Simulation summary

At the r2SCAN+rVV10 level, monoclinic HgGeSe in P2_1/m shows a shear elastic modulus of 11.2 GPa, a Young's modulus E of 29.9 GPa, a lateral contraction ratio ν of 0.33, a density of 8.02 g/cm³, an incompressibility K of 26.7 GPa and a universal elastic anisotropy index of 4.9.

According to r2SCAN+U, trigonal Sr3Fe2ScO9 in P-3m1 has a magnetic polarization J of 0.46 T and a spin polarisation at the Fermi level of 63 %.

At the r²SCAN level, orthorhombic Ni2Cu3Zn3 in Pmmm shows a DOS at the Fermi level of 0.40 per eV per atom.

At the r²SCAN level, rhombohedral Li8TaNb7O24 in R3 shows a mh* (ab plane) of 4.0 m₀ and a hole effective mass along the c axis of 8.1 m₀.

At the MACE-MPA-0 (machine-learned potential) level, monoclinic Ba3SrPd4Te4 in C2 shows a mean atomic volume of 30 Å³ per atom.

At the r2SCAN+rVV10 level, monoclinic Cs3KCu2P2 in Pm shows a calculated minimum direct band gap of 1.10 eV.

At the MACE-MPA-0 (machine-learned potential) level, Te incorporated on the S sublattice (Te_S) in rhombohedral La8P3NS3 in R-3m (1 in 6) shows an energy of substitution of 1.6 eV.

At the r2SCAN+rVV10 level, Ba3Ag2Bi4 in C2/m shows an ε2^inter(0.5 eV) of 34, an ε2^inter(0.75 eV) of 33, an ε2^inter(1 eV) of 20, an ε2^inter(1.25 eV) of 17, an ε2^inter(1.5 eV) of 15 and an ε2^inter(2 eV) of 14.

According to r²SCAN, a randomly substituted solid solution of Zr0.75Hf0.25CuSi2 in P4/nmm has a mixing enthalpy ΔH_mix of 0.2 meV per atom, a ΔH_mix/[x(1 − x)] of 0.005 eV per shared site, a density of 6.29 g/cm³ and a volume in excess of the Vegard's law prediction of -0.1 %.

According to OFR2, rhombohedral Na2ZrTeO6(11-20) surface in R-3 (5.5 Å film) has a surface electron affinity χ of 3.2 eV.

At the PET-OMAD-S (machine-learned potential) level, HP3-SiS2 shows a mean atomic volume of 22 Å³ per atom. In the lab, it shows a volume of 21.34 Å³/atom (diffraction).

According to r2SCAN with HSE06 band edges, Ga incorporated on the Si sublattice (Ga_Si) in zinc-blende GeSi in F-43m has an acceptor ionization energy (0/-) of 0.03 eV and a charge-state transition level (0/-) under the CBM of 1.07 eV.

At the r2SCAN+rVV10 level, monolayer α-In2Se3 (octahedral In down) on As(0001) shows an unrelaxed work of adhesion of 0.273 J/m2, a vertical separation dz at the interface of 3.25 Å, a contact work function of 4.727 eV and an E_vac(with sheet) − E_vac(without sheet) of -0.829 eV.

At the r2SCAN+rVV10 with HSE06 band edges level, a vacant Se site (Va_Se) in rhombohedral Cd4SeS3 in R3m (remark: further charges may be stable) shows a no-phonon line energy for hole trapping by the defect in charge state +1 of 1.16 eV, a ⟨ħω⟩ (h⁺ capture, initial q = +1) of 10 meV and a classical barrier ΔEb for non-radiative hole capture in the +1 charge state of 0.00 eV.

According to DD-RSH-CAM, O vacancy in Bi2Ti4O11 in C2/m (site 4i at 0.06 0 0.67) (remark: further charges may be stable; By its imaginary polar vibration the perfect crystal would distort at 0 K, and these numbers are for the undistorted form) has a charge-state transition level (2+/0) referenced to the VBM of 3.35 eV and a charge-state transition level (2+/0) under the CBM of 1.00 eV.

According to r²SCAN, Ti4N in Cmmm has a mean atomic volume of 15 Å³ per atom.